DFT results

Compound, Symmetry, System, observed, Functional, Remark, Result
Ba2NiThO6, Fm-3m, -, -, r2SCAN+U, -, magnetic moment 0.00 μB/atom
RhKCs2F6, Fm-3m, -, -, HSE, -, calculated band gap 4.69 eV
Na2Te, Fm-3m, -, volume = 32.60 Å³/atom (diffraction), LDA, -, volume 30.2 Å³/atom
NbGdH8, C2/c, -, -, r²SCAN, -, density 5.00 g/cm³; energy above competing phases 124 meV/atom; cohesive energy 3.14 eV/atom; states at Fermi level 0.00 per eV per atom
SrTl2Pb, P4/mmm, -, -, GGA-PBEsol, -, density 9.95 g/cm³; states at Fermi level 0.65 per eV per atom
Ni2FeO4H, Pm, -, -, r2SCAN+U, -, volume 9.2 Å³/atom
ordered Sn0.5Ge0.5O2, P-421m, "neutral missing Sn atom, 24-atom host supercell", -, LDA, "doubtful: the moment doesn't fit the electron count, so bands are partly filled on this k-mesh", net spin moment of the cell 3.862 μB; largest spin moment on one atom 0.490 μB
CrSiP2N6, C2/c, -, -, r²SCAN, -, largest atomic moment 1.87 μB; magnetisation 0.00 T; lead of parallel spins over the best other order -2 meV per magnetic atom